Computed values

At the Boltzmann equation in r2SCAN level, cubic PtS₂ (space group Fd-3m) (temperature: 300) shows a lattice thermal conductivity (κxx + κyy + κzz)/3 at 300 K in r2SCAN of 41.5 W/m·K, a lowest principal lattice thermal conductivity at 300 K from the phonon Boltzmann equation with r2SCAN force constants of 41.51 W/m·K, a κL anisotropy (max/min) at 300 K from the r²SCAN phonon BTE of 1.00, a ⟨Γ/ω⟩ (phonon BTE, r2SCAN, 300 K) of 0.23 % and a coherence fraction κC/(κP + κC) at 300 K from r2SCAN BTE calculations of 0.84 %. When PtS2 (P-3m1) is measured, the thermal conductivity is 85.6 W/(m K) (film, 4 nm, in the basal plane, 295 K, optothermal Raman).
At the Boltzmann equation in r2SCAN level, tetragonal ReRu₂GaGe₄ (space group P-4n2) (temperature: 300) shows a lattice thermal conductivity (κxx + κyy + κzz)/3 at 300 K in r2SCAN of 1.99 W/m·K, a lowest principal lattice thermal conductivity at 300 K from the phonon Boltzmann equation with r2SCAN force constants of 1.55 W/m·K, a κL anisotropy (max/min) at 300 K from the r²SCAN phonon BTE of 1.43, a mean fractional phonon linewidth ⟨Γ/ω⟩ at T = 300 K from r²SCAN of 2.2 % and a coherence fraction κC/(κP + κC) at 300 K from r2SCAN BTE calculations of 25.63 %.